First-principles data

r2SCAN+U predicts that nickel iridium fluoride (NiIrF₆) (P-31c) (remark: without LO-TO splitting) has a highest Γ-point phonon frequency of 643 1/cm. rVV10 gives SbP3O4F4 (P1) (remark: without LO-TO splitting) a highest Γ-point phonon frequency of 922 1/cm. PBEsol gives cobalt aluminum germanide (Co₂AlGe) (P4/mmm) (with the lattice vectors of Co₂AlSi) (remark: without LO-TO splitting) a highest Γ-point phonon frequency of 396 1/cm. MACE-MPA-0 (machine-learned potential) gives indium gallium antimonide (In₃Ga₂Sb₅) (I-4m2) (remark: without LO-TO splitting) a highest Γ-point phonon frequency of 190 1/cm. PBEsol predicts that the W-Mo-Ru compound WMoRu₂ (P4/mmm) (remark: without LO-TO splitting) has a highest Γ-point phonon frequency of 220 1/cm. BEEF-vdW predicts that ZrSiS (P4/nmm) (remark: without LO-TO splitting) has a highest Γ-point phonon frequency of 340 1/cm. Experimentally, it has a highest zone-centre phonon of 347 cm⁻¹ (tetragonal PbFCl-type, single crystal, 300 K, Raman spectroscopy). PBEsol gives ScIn2AlN4 (Cmmm) (at 4.5 GPa) (remark: without LO-TO splitting) a highest Γ-point phonon frequency of 666 1/cm. r2SCAN+U predicts that Sr2MnTaO6 (P21/c) (remark: without LO-TO splitting) has a highest Γ-point phonon frequency of 842 1/cm. LDA gives KBrF₂ (P6₃/mmc) (remark: without LO-TO splitting) a highest Γ-point phonon frequency of 532 1/cm. PBEsol predicts that SrLaAuGa (F-43m) (remark: without LO-TO splitting) has a highest Γ-point phonon frequency of 133 1/cm. r2SCAN gives the Hf-Mn-Au compound HfMnAu₄ (P4/mmm) (pressurized to 8 GPa) (remark: without LO-TO splitting) a highest Γ-point phonon frequency of 197 1/cm. rVV10 predicts that titanium zirconium tantalum sulfide (TiZrTaS₆) (P3m1) (remark: without LO-TO splitting) has a highest Γ-point phonon frequency of 362 1/cm. r2SCAN+rVV10 predicts that tungsten molybdenum selenide (W₂MoSe₆) (P-6m2) (remark: without LO-TO splitting) has a highest Γ-point phonon frequency of 355 1/cm. PET-MAD-S 1.6 (machine-learned potential) predicts that strontium gold zinc arsenide (SrAuZnAs₂) (I-4m2) (remark: without LO-TO splitting) has a highest Γ-point phonon frequency of 159 1/cm. rVV10 predicts that alpha-GeSe (Pnma) (uniaxially strained by +1% along [010], zero transverse strain) (remark: without LO-TO splitting) has a highest Γ-point phonon frequency of 209 1/cm. As measured, unstrained GeSe (gamma, hexagonal layered, P63mc) has a highest zone-centre phonon of 269 cm⁻¹ (Raman spectroscopy). PBEsol gives magnesium tin oxide (MgSnO₃) (R32) (remark: without LO-TO splitting) a highest Γ-point phonon frequency of 636 1/cm. HSE06 gives strontium hafnium selenide (SrHfSe₃) (P-1) (with the lattice vectors of BaHfSe₃) (remark: without LO-TO splitting) a highest Γ-point phonon frequency of 221 1/cm. HSE06 gives Rh (P6₃/mmc) (remark: without LO-TO splitting) a highest Γ-point phonon frequency of 239 1/cm. PBEsol predicts that cadmium zinc selenide (CdZn₄Se₅) (R3m) (remark: without LO-TO splitting) has a highest Γ-point phonon frequency of 238 1/cm. PET-MAD-S 1.6 (machine-learned potential) predicts that cesium potassium lithium fluoride (Cs₂K₃LiF₆) (C2) (remark: without LO-TO splitting) has a highest Γ-point phonon frequency of 394 1/cm. PBEsol gives cesium ytterbium chloride (Cs₂YbCl₄) (I4/mmm) (remark: without LO-TO splitting) a highest Γ-point phonon frequency of 248 1/cm. PET-MAD-S 1.6 (machine-learned potential) gives iron aluminum gallium silicide (Fe₆AlGaSi₄) (I4/mmm) (-1.5% uniaxial strain parallel to [001]) (remark: without LO-TO splitting) a highest Γ-point phonon frequency of 455 1/cm. r2SCAN gives magnesium lutetium oxide (MgLu₃O) (Pm-3m) ((111) biaxial strain, ε = +2%) (remark: without LO-TO splitting) a highest Γ-point phonon frequency of 341 1/cm. r2SCAN gives indium aluminum oxide (In₃AlO₆) (R-3) (remark: without LO-TO splitting) a highest Γ-point phonon frequency of 689 1/cm.